formula, space group, system, measured, method, result
FeB-type YPt, -, -, -, "phonons alone in PBEsol, at 300 K", electron mean free path λ (300 K) 8.3 nm
Fe6AlSi, P4/mmm, -, -, DFT (r2SCAN), formation energy from the elements -0.13 eV per atom
Cs2LiBi, Cmcm, -, -, HSEsol, computed smallest direct gap 1.11 eV; crystal density 4.56 g/cm3; E_hull (compound itself excluded from the hull) 2 meV/atom
Na3Lu2(PO4)3, C2/c, -, -, DFT (r2SCAN), crystal density 4.32 g/cm3; E_hull (compound itself excluded from the hull) 15 meV/atom; cohesive energy 5.70 eV per atom
Ba3ClF5, P21/m, -, -, DFT (PBE), crystal density 4.92 g/cm3; E_hull (compound itself excluded from the hull) 29 meV/atom; cohesive energy 5.10 eV per atom
stannous monofluorophosphate, P21/c, -, -, r²SCAN+rVV10, net magnetic moment μ 0.00 μ_B/atom
"cobalt(II,III) sulfide", Fd-3m, -, -, DFT (PBE), net magnetic moment μ 0.00 μ_B/atom
Ti4RuB2As, I4/mcm, -, -, DFT (r2SCAN), volume 12.8 Å³ per atom
c-boron nitride, -, ε_biax = +1% in the (111) plane, unstrained BN (F-43m): volume 5.91 Å³/atom (diffraction), DFT (PBEsol), volume 6.0 Å³ per atom
alpha-cristobalite silicon dioxide, -, -, "static permittivity 3.81 (cristobalite, ceramic, microwave frequency)", DFT (LDA), total (electronic + ionic) dielectric constant 4.1
AgMnCrO5, C2/c, -, -, r²SCAN+rVV10, max. atomic moment 3.01 μ_B; spontaneous magnetization 0.50 T; Fermi-level spin polarization magnitude 100 %; energy by which FM order is favored over the best competing order 36 meV per magnetic atom
RbCuFeF6, P1, -, -, r²SCAN+rVV10, crystal density 3.91 g/cm3; E_hull (compound itself excluded from the hull) 16 meV/atom; cohesive energy 4.19 eV per atom
Co2ZrSi2, I4/mmm, P = 10 GPa, -, DFT (PBEsol), elastic constant C33 411.1 GPa; elastic constant C44 142.2 GPa; Poisson's ratio (Voigt–Reuss–Hill average) 0.267; polycrystalline longitudinal sound velocity 7.754 km s⁻¹; transverse acoustic velocity vT in polycrystalline form 4.371 km s⁻¹; Debye temperature ΘD from the average sound velocity 622.7 K
Cs2PbTa2O7, Fmm2, -, -, DFT (r2SCAN), crystal density 7.97 g/cm3; cohesive energy 5.90 eV per atom
NiMnTc2O6, R3, -, -, r²SCAN+U, crystal density 6.17 g/cm3; E_hull (compound itself excluded from the hull) 24 meV/atom
ThPd2 (1 3 0), Cmcm, -, -, RPBE, RPBE ΔE_ads(*H) -0.20 eV; *CO adsorption energy ΔE from RPBE -0.84 eV; energy of adsorption of H minus that of CO using the Hammer–Hansen–Nørskov revised PBE (RPBE) functional 0.64 eV
barium monogermanide, Cmcm, -, volume 32.45 Å³/atom (diffraction), DFT (PBEsol), volume 31.7 Å³ per atom
HfSnSe4, -, isolated sheet, -, DFT (PBE), E_vac − EF 5.85 eV
Mg2VN3, Cc, -, -, DFT (PBEsol), formation energy from the elements -1.02 eV per atom
"BP with 10^19.05 beryllium dopant atoms per cubic centimetre, synthesized at 1100 °C with the anion share set to 1", -, -, -, VASP (PBEsol with hybrid band edges), log₁₀ of the valence-band hole concentration in cm⁻³ 18.82; log10 of the number of compensating elementary charges per cm³ 17.06; μ − μ_sat 0.404 eV
wurtzite-stannite Cu2CdSiSe4, -, -, -, r²SCAN+rVV10, volume 22.1 Å³ per atom
InGa3P3As, P1, -, -, DFT (LDA), effective mass of electrons 0.06 mₑ
thallium bismuth diselenide, R3m, -, -, r²SCAN+rVV10, net magnetic moment μ 0.00 μ_B/atom
Mg2ScO2(BO3), P2/m, -, -, DFT (PBE), crystal density 3.29 g/cm3; E_hull (compound itself excluded from the hull) 16 meV/atom; cohesive energy 6.10 eV per atom